DFT results

YSc5As6 (C2/m)
functional: r²SCAN
energy above the ground-state hull: 15 meV atom⁻¹
cohesive energy: 5.07 eV/atom
N(EF): 0.10 per eV per atom
unrenormalised electronic heat capacity coefficient: 2.9 mJ/(mol K²)
density: 4.97 g cm⁻³

Nb3Ge2 (P4/mbm, #127)
functional: r²SCAN+rVV10, harmonic, at constant volume
CV(298 K) from r2SCAN harmonic phonons: 115.5 J/(mol K)

La2Mg4IrAu (Amm2)
functional: r²SCAN
energy above the ground-state hull: 1 meV atom⁻¹
cohesive energy: 3.68 eV/atom
N(EF): 0.52 per eV per atom
unrenormalised electronic heat capacity coefficient: 9.76 mJ/(mol K²)
density: 6.67 g cm⁻³
formation enthalpy with spin-orbit coupling: -0.528 eV/atom

AlIn2Sr8 (Immm, #71)
functional: r²SCAN
energy above the ground-state hull: 78 meV atom⁻¹
cohesive energy: 2.29 eV/atom
N(EF): 0.53 per eV per atom
unrenormalised electronic heat capacity coefficient: 13.6 mJ/(mol K²)
density: 3.63 g cm⁻³

InCu2PdSc4 (R-3m, #166)
functional: r²SCAN
energy above the ground-state hull: 34 meV atom⁻¹
cohesive energy: 4.28 eV/atom
N(EF): 0.74 per eV per atom
unrenormalised electronic heat capacity coefficient: 13.84 mJ/(mol K²)
density: 5.89 g cm⁻³

Ni3In:Al (2 Al_In per 6 In sites)
functional: r²SCAN
relative formation volume ΔVf/V_elements: -10.9 %
ΔHf: -0.159 eV/atom
decomposition energy (compound minus competing phases): 0.057 eV/atom

CaGa2Sn (P4/mmm)
functional: r²SCAN
energy above the ground-state hull: 166 meV atom⁻¹
cohesive energy: 3.06 eV/atom
N(EF): 0.51 per eV per atom
unrenormalised electronic heat capacity coefficient: 4.84 mJ/(mol K²)
density: 5.58 g cm⁻³
formation enthalpy with spin-orbit coupling: -0.307 eV/atom

SrO (P63/mmc), started as P63/mmc
functional: GGA-PBEsol
entropy at 298.15 K: 54.12 J/(mol K)
lab value: SrO (Fm-3m): standard entropy = 54.9 J/(mol K) (298 K)

K3NaW2O8 (C2/c)
functional: r²SCAN
heat capacity at constant volume (50 K): 99 J/(mol K)
heat capacity at constant volume (100 K): 176 J/(mol K)
heat capacity at constant volume (200 K): 246 J/(mol K)
heat capacity at constant volume (298 K): 280 J/(mol K)
heat capacity at constant volume (600 K): 323 J/(mol K)
heat capacity at constant volume (1000 K): 339 J/(mol K)

C40 TiSi2 (P6_222, #180)
functional: PBEsol+DMFT
electronic specific heat coefficient Cel/T: 3.240 mJ/(mol K²)
lab value: TiSi2 (Fddd): Sommerfeld coefficient = 3.36 mJ/(mol K²) (from 1.6 to 22 K, from the heat capacity, on a single crystal)

non-crystalline Sn0.66Ga0.34O1.83
functional: r²SCAN+rVV10
remark: a learned potential made the glass
vibrational entropy (300 K): 2.32 k_B per atom
E_ZPE: 69.8 meV atom⁻¹

non-crystalline Te0.63As0.37
functional: r²SCAN+rVV10
remark: a learned potential made the glass
vibrational entropy (300 K): 5.72 k_B per atom
E_ZPE: 20.2 meV atom⁻¹

ZrYP2 (R-3m, #166)
functional: r²SCAN
energy above the ground-state hull: 17 meV atom⁻¹
cohesive energy: 5.84 eV/atom
N(EF): 0.39 per eV per atom
unrenormalised electronic heat capacity coefficient: 3.68 mJ/(mol K²)
density: 4.92 g cm⁻³

AuPt3B (R-3m, #166)
functional: r²SCAN
energy above the ground-state hull: 0.0 meV atom⁻¹
cohesive energy: 5.54 eV/atom
N(EF): 0.32 per eV per atom
unrenormalised electronic heat capacity coefficient: 3.75 mJ/(mol K²)
density: 18.09 g cm⁻³
formation enthalpy with spin-orbit coupling: -0.181 eV/atom

LaMnRuP2 (F222)
functional: PBEsol+DMFT
electronic specific heat coefficient Cel/T: 8.740 mJ/(mol K²)

BP (P6_3mc, #186)
functional: r²SCAN, harmonic, at constant volume
CV(298 K) from r2SCAN harmonic phonons: 28.8 J/(mol K)
lab value: BP (cubic, F-43m): heat capacity = 29.6 J/(mol K)

Cs6AlSb3 (P21/m)
functional: r²SCAN+rVV10
entropy of lattice vibrations at 50 K: 150 J/(mol K)
entropy of lattice vibrations at 100 K: 288 J/(mol K)
entropy of lattice vibrations at 200 K: 448 J/(mol K)
entropy of lattice vibrations at 298 K: 544 J/(mol K)
entropy of lattice vibrations at 600 K: 717 J/(mol K)
entropy of lattice vibrations at 1000 K: 844 J/(mol K)

PtRhCu10 (C2/m)
functional: PBEsol+DMFT
electronic specific heat coefficient Cel/T: 12.95 mJ/(mol K²)

L12 Al3Ti
functional: PET-OMAD-S (machine-learned potential)
softest optical mode frequency at q = 0 (negative if unstable): 250.1 cm-1
direction-averaged CLTE at 300 K: 10.66 ppm/°C
Grüneisen constant γ at 300 K: 1.306
Cp(300 K): 89.88 J/(mol K)
entropy at 298.15 K: 95.24 J/(mol K)
lab value: Al3Ti (γ, I4/mmm): standard entropy = 94.6 J/(mol K) (298 K); Al3Ti (I4/mmm): linear thermal expansion coefficient = 10.65 10⁻⁶/K (293 to 1143 K), heat capacity = 98.38 J/(mol K) (298 K)

Nd3Te4 (I-43d)
functional: PBEsol, quasi-harmonic to first order, at constant pressure, with the electrons' part, if any
constant-pressure heat capacity at 300 K calculated with PBEsol: 180.6 J/(mol K)

Y4PdGa12 (Im-3m)
functional: r²SCAN
energy above the ground-state hull: 0.0 meV atom⁻¹
cohesive energy: 3.86 eV/atom
N(EF): 0.19 per eV per atom
unrenormalised electronic heat capacity coefficient: 7.5 mJ/(mol K²)
density: 6.83 g cm⁻³

Cd3V2O8 (C2/m)
functional: r²SCAN+U, harmonic
ratio of upper to lower edge of the lowest phonon band gap (r2SCAN+U, 1 if no gap): 1.45
zero-point energy (r2SCAN+U): 65.1 meV atom⁻¹
vibrational entropy at 298 K (r2SCAN+U): 289 J/(mol K)

Nb2WTiO8 (Cmmm), (100) surface, 3.4 Å film
functional: PBEsol+DMFT
electronic specific heat coefficient Cel/T: 41.77 mJ/(mol K²)

Ga4ZnCu (I4/mcm, #140)
functional: r²SCAN
energy above the ground-state hull: 40 meV atom⁻¹
cohesive energy: 2.80 eV/atom
N(EF): 0.24 per eV per atom
unrenormalised electronic heat capacity coefficient: 3.36 mJ/(mol K²)
density: 7.06 g cm⁻³

NiTi2 (I4/mmm, #139)
functional: PBEsol+DMFT
electronic specific heat coefficient Cel/T: 6.372 mJ/(mol K²)

MoSi2-type FeAl2 (I4/mmm)
functional: r²SCAN
entropy of lattice vibrations at 50 K: 1.5 J/(mol K)
entropy of lattice vibrations at 100 K: 10.2 J/(mol K)
entropy of lattice vibrations at 200 K: 36.6 J/(mol K)
entropy of lattice vibrations at 298 K: 59.7 J/(mol K)
entropy of lattice vibrations at 600 K: 107.4 J/(mol K)
entropy of lattice vibrations at 1000 K: 144.6 J/(mol K)

SnCoSe3 (P2_1/m, #11)
functional: r²SCAN+rVV10
energy above the ground-state hull: 90 meV atom⁻¹
cohesive energy: 3.63 eV/atom
N(EF): 0.32 per eV per atom
unrenormalised electronic heat capacity coefficient: 3.80 mJ/(mol K²)
density: 6.40 g cm⁻³
formation enthalpy with spin-orbit coupling: -0.317 eV/atom

FeCoB (Pmma)
functional: r²SCAN
energy above the ground-state hull: 18 meV atom⁻¹
cohesive energy: 5.43 eV/atom
N(EF): 0.48 per eV per atom
unrenormalised electronic heat capacity coefficient: 3.36 mJ/(mol K²)
density: 7.68 g cm⁻³

non-crystalline Ta0.8Y0.14Zr0.06O2.33
functional: r²SCAN+rVV10
remark: a learned potential made the glass
vibrational entropy (300 K): 2.45 k_B per atom
E_ZPE: 70.8 meV atom⁻¹

GaInSr4 (P-1, #2)
functional: r²SCAN
energy above the ground-state hull: 47 meV atom⁻¹
cohesive energy: 2.42 eV/atom
N(EF): 0.44 per eV per atom
unrenormalised electronic heat capacity coefficient: 6.18 mJ/(mol K²)
density: 3.68 g cm⁻³

OsCuYb2O6 (C2/m, #12)
functional: r²SCAN
energy above the ground-state hull: 81 meV atom⁻¹
cohesive energy: 5.46 eV/atom
N(EF): 1.19 per eV per atom
unrenormalised electronic heat capacity coefficient: 27.9 mJ/(mol K²)
density: 9.68 g cm⁻³
formation enthalpy with spin-orbit coupling: -2.172 eV/atom

Ca2BaO3 (P-3m1, #164)
functional: r²SCAN
heat capacity at constant volume (50 K): 23.4 J/(mol K)
heat capacity at constant volume (100 K): 67.2 J/(mol K)
heat capacity at constant volume (200 K): 115.2 J/(mol K)
heat capacity at constant volume (298 K): 132.0 J/(mol K)
heat capacity at constant volume (600 K): 145.2 J/(mol K)
heat capacity at constant volume (1000 K): 148.2 J/(mol K)